Calculated properties

AlAsO4 in I-4 | r2SCAN | mean net atomic charge of Al from Bader analysis 2.59 e | mean net atomic charge of As from Bader analysis 2.96 e | mean net atomic charge of O from Bader analysis -1.39 e
Ca2TiO4 in Pnma, vacancy on the Ca sublattice (V(Ca)), on the 4a site, fractional coordinates 0, 0, 0 | r2SCAN with HSE06 band edges (remark: further charges may be stable) | number of unpaired spins in charge state 0 2 | number of unpaired spins in charge state -1 1 | number of unpaired spins in charge state -2 0.00
NASICON-type NaTi2(AsO4)3 | r2SCAN (remark: has imaginary modes) | highest longitudinal-optic (LO) polar mode frequency 1041 1/cm
BiSbSTeSe in Cm | BEEF-vdW | formation energy from the elements -0.3 eV atom⁻¹
Nb6PtSn in Pm-3 | LDA | volume 17 Å3/atom
K2AgSbCl6 in P-1 | HSE06 | theoretical E_g 2.6 eV
LiMg3(PO4)(P2O7) in Pnma | r2SCAN | volume 11 Å3/atom; vs lab value: volume 11.06 Å³/atom (298 K, diffraction)
BaMg6Ag4 in P-6m2, neutral vacancy on the Mg sublattice (V(Mg)) (11-fold site), 33 atoms per supercell | r2SCAN | average nearest-neighbor outward relaxation at the defect site -0.004 angstrom | greatest distance moved by any host atom 0.117 angstrom
Ag2GeO3 in Cmc2_1 | r2SCAN | root-mean-square displacement of Ag along one axis at 0 K 0.052 angstrom | root-mean-square displacement of Ge along one axis at 0 K 0.039 angstrom | root-mean-square displacement of O along one axis at 0 K 0.063 angstrom
Fe3TiO6 in P1 | r2SCAN+U | magnetization 0.45 T
Sc2VRu5B2 in P4/mbm | r2SCAN (remark: metallic, and in good metals electrons carry most of the heat) | B/G 2.10 | longitudinal acoustic velocity 6.77 km s⁻¹ | transverse sound velocity 3.65 km s⁻¹ | average sound speed v_avg 4.08 km s⁻¹ | θ_D 516 K | amorphous limit of the lattice thermal conductivity 1.4 W/m·K
Li15Si4 in I-43d | r2SCAN (remark: metallic, and in good metals electrons carry most of the heat) | B/G 1.42 | longitudinal acoustic velocity 7.00 km s⁻¹ | transverse sound velocity 4.22 km s⁻¹ | average sound speed v_avg 4.67 km s⁻¹ | θ_D 554 K | amorphous limit of the lattice thermal conductivity 1.4 W/m·K
Lu(0001) on top of MgO(100) | r2SCAN+rVV10 with HSE06 band edges (remark: this method failed a lab check: a barrier's change between two metals on one substrate) | n-type SBH 1.70 eV | p-type SBH 5.00 eV
Ba2YAlO5 (100) surface in P2_1/c, top layer O, then Ba | r2SCAN | change in distance of the outermost O atoms from the slab midplane on relaxation 0.36 angstrom
CuSc2O4 in P2_1/c | r2SCAN | total magnetic moment per atom 0.0 μB/atom
InMoO4 in P2_1/c, 600 K | r2SCAN+U | κ_lat 3.0 W/m·K | isotope-pure lattice thermal conductivity (LTC) 3.0 W/m·K | phonon thermal conductivity for a grain size of 100 nm 2.5 W/m·K | lattice thermal diffusivity α_L 0.95 mm²/s | isochoric volumetric heat capacity 3.19 MJ/(m³ K) | heat-capacity-weighted anharmonic linewidth (% of frequency) 3.9
CaAuGa3 in Cmcm | r2SCAN | theoretical energy gap including spin-orbit interaction 0.00 eV
Ag2RhF8 in C2/m | r2SCAN | shortest Rh–F distance 1.89 angstrom | shortest Ag–F distance 2.08 angstrom
Ba3Lu2OsO9 in P-3m1 | r2SCAN | density of states at the Fermi level with spin-orbit coupling 0.26 per eV per atom
VPd3 (111) surface in Pm-3m, 4.4 Å thick layer | PET-OMat-S (machine-learned potential) | surface formation energy 1.4 J/m²
Ti2SbO2 in I4/mmm | r2SCAN | ρ_calc 5.97 g/cm3 | energy relative to competing phases 127 meV atom⁻¹ | cohesive energy of the solid 5.66 eV atom⁻¹ | D(E_F) 0.24 per eV per atom
Cs2K4Cu2O5 in C2/m | r2SCAN shifted to the HSE06 gap | index of refraction at 589 nm for light polarized 43° from the c-axis 1.72 | RI at 589 nm (along b) 1.92 | refractive index at 589 nm in a direction 45° from the a axis 2.27
inverse Heusler Fe2NiSi (111) surface, top layer Fe, then Ni | r2SCAN | vacuum work function 3.9 eV
SmAsSe in P4/nmm | r2SCAN | ε_1 at 633 nm -0.75 | imaginary part of the dielectric function at 633 nm 4.2
CsRbCd2SbAs in Amm2 | PBEsol | volume 32 Å3/atom
Ti2PdC in R3m | r2SCAN | ⟨ε_2^inter⟩ (800–2500 nm) 35
Sr2ZnO3 in Immm | r2SCAN | m_e* 0.55 m0
La2NiP2 (10-13) surface in P6_3/mmc, non-spin-polarized | r2SCAN | surface formation energy 1.1 J/m²
NaNbO3 in R3c | r2SCAN | highest electromechanical coupling k² in the thickness-shear mode 65.1 % | maximum effective transverse piezoelectric stress constant of a clamped thin film 7.29 C/m2 | maximum energy harvesting figure of merit 61.0 GPa
Lu2RhNi3 in R-3m | LDA | electronic density of states near the Fermi level (within about 0.2 eV) 0.931 states/eV per atom
MgCo3B2 in P6_422 | r2SCAN | closest B–B contact distance 1.90 angstrom | shortest Co–B distance 2.00 angstrom | shortest Mg–B distance 2.61 angstrom
YAg6Al6 in Immm | r2SCAN | electric field gradient (EFG) V_zz at yttrium nuclei -2.55 ×10²¹ V/m² | EFG asymmetry (Y) 0.63